First-principles data

Ge1 Nb1 O8 Si1 Y1 (I$\bar{4}$m2) | DFT (r2SCAN) | CBM effective mass: 2.65 m_0
BeH2B2O5 (C2) | DFT (r2SCAN) | ρ: 2.88 g/cm³ | energy relative to the most stable decomposition products: 72 meV per atom | cohesive energy: 5.65 eV per atom
Cs1 H3 Zn1 (P6$_{3}$/mmc) | hybrid DFT (HSE06) | calculated minimum direct band gap: 2.81 eV
Pt1 Ru1 (P4/mmm), -0.8% biaxial strain in the (001) plane | PET-OMAD-S (machine-learned potential) | frequency of the lowest Γ-point optical mode (negative values denote imaginary frequencies): 164.4 1/cm
Cd1 Gd1 Tl1 (P6$_{3}$mc) | DFT (r2SCAN) | ρ: 10.15 g/cm³ | energy relative to the most stable decomposition products: -27 meV per atom | cohesive energy: 2.80 eV per atom | total density of states (TDOS) at E$_{F}$: 0.14 per eV per atom
alpha-Bi2O3 (P21/c), (010) surface, 12.1 Å film | DFT-PBEsol | conduction band minimum below the vacuum level: 2.98 eV
K1 Mn2 S2 (I4/mmm) | DFT-PBE | maximum local magnetic moment: 2.98 Bohr magnetons | μ_0M_s: 0.00 T | modulus of the electron spin polarization P(E$_{F}$): 0.0 % | energy gain of the FM state over the most stable alternative spin configuration: -229 meV per magnetic atom
rock-salt AgCl | HSE06@PBE | calculated bandgap energy: 2.34 eV [measured: band gap = 3.2 eV (indirect)]
Ge1 Ra1 Rh1 (Pnma) | DFT (r2SCAN) | ΔH$_{f}$: -0.62 eV per atom
B2 ScCu | DFT-PBEsol | C44: 52.40 GPa | free-carrier plasma energy averaged over all directions: 5.238 eV | direction-averaged resistivity scaling figure of merit (ρ$_{0λ}$): 9.547 10⁻¹⁶ Ω m² | Poisson's ratio ν$_{H}$ in the Hill approximation: 0.307 | polycrystalline longitudinal sound velocity: 5.359 km s⁻¹ | v$_{t}$ (polycrystal): 2.830 km s⁻¹
C5 N8 Si1 (R$\bar{3}$m) | PET-OMat-S (machine-learned potential) | C44: 97.98 GPa | Poisson's ratio ν$_{H}$ in the Hill approximation: 0.245 | empirically estimated Vickers hardness: 23.20 GPa | polycrystalline longitudinal sound velocity: 11.53 km s⁻¹ | v$_{t}$ (polycrystal): 6.702 km s⁻¹ | θ$_{D}$^el: 1161 K
Br2 N1 Ta1 (P2$_{1}$/m) | hybrid DFT (HSE06) | calculated bandgap energy: 2.79 eV
Co1 Fe4 Ni1 Pt2 (Pmmm), 1 + 1 superlattice | DFT-PBEsol | largest atomic spin magnetic moment: 2.710 Bohr magnetons
Sn1 Ta3 (Pm$\bar{3}$n) | PET-OMAD-S (machine-learned potential) | ΔH$_{f}$: -0.09 eV per atom
Al2 As2 In1 Sb1 (I$\bar{4}$m2) | DFT-PBEsol | CBM effective mass: 0.07 m_0
Al1 In1 P2 (P$\bar{4}$m2) | r2SCANh | calculated minimum direct band gap: 2.60 eV | ρ: 3.70 g/cm³ | energy relative to the most stable decomposition products: 15 meV per atom [measured: In0.5Al0.5P (zincblende random alloy, F-43m): smallest direct gap = 2.6 eV (film, low-temperature optical absorption)]
TaW2 (I4/mmm) | DFT-PBEsol (remark: without LO-TO splitting) | highest phonon wavenumber at q = 0 (without LO–TO splitting): 210 1/cm
Li4 O4 Pb1 (Cmcm) | DFT (r2SCAN) | reaction energy for O$_{2}$ evolution: 2.34 eV per molecule | mass loss as O$_{2}$ in the first decomposition step: 2.7 %
N4 Ti1 Zr3 (P4/mmm), on the lattice of HfZr3N4 | DFT-PBEsol | phonon-limited basal-plane resistivity at 300 K: 38.07 μΩ cm | c-axis electron-phonon resistivity at 300 K: 28.63 μΩ cm | λ$_{e}$-ph: 1.610 | electron mean free path at 300 K: 2.642 nm
LiBaAs (P63/mmc) | an optimally tuned hybrid (PBE-based) | tuned short-range Hartree–Fock exchange fraction: 29.5 % | WF spread Ω for the orbital used to tune the hybrid: 4.13 Å²
Ge1 Mg1 N2 (I$\bar{4}$2d) | DFT-PBEsol | cell volume per atom: 11.8 A^3/atom
1T'''-MoS$_{2}$ | DFT (r2SCAN) | ε$_{inf}$: 18.30 [measured: MoS2 (2H, P63/mmc): electronic permittivity = 15.2 (in the basal plane, 298 K, Lorentz oscillator reflectance fit)]
Al1 Cu1 (P$\bar{6}$m2) | DFT-PBE | frequency of the lowest Γ-point optical mode (negative values denote imaginary frequencies): 171.4 1/cm
Al1 Cu1 Ti1 W1 (F$\bar{4}$3m) | optB88-vdW | cell volume per atom: 15.0 A^3/atom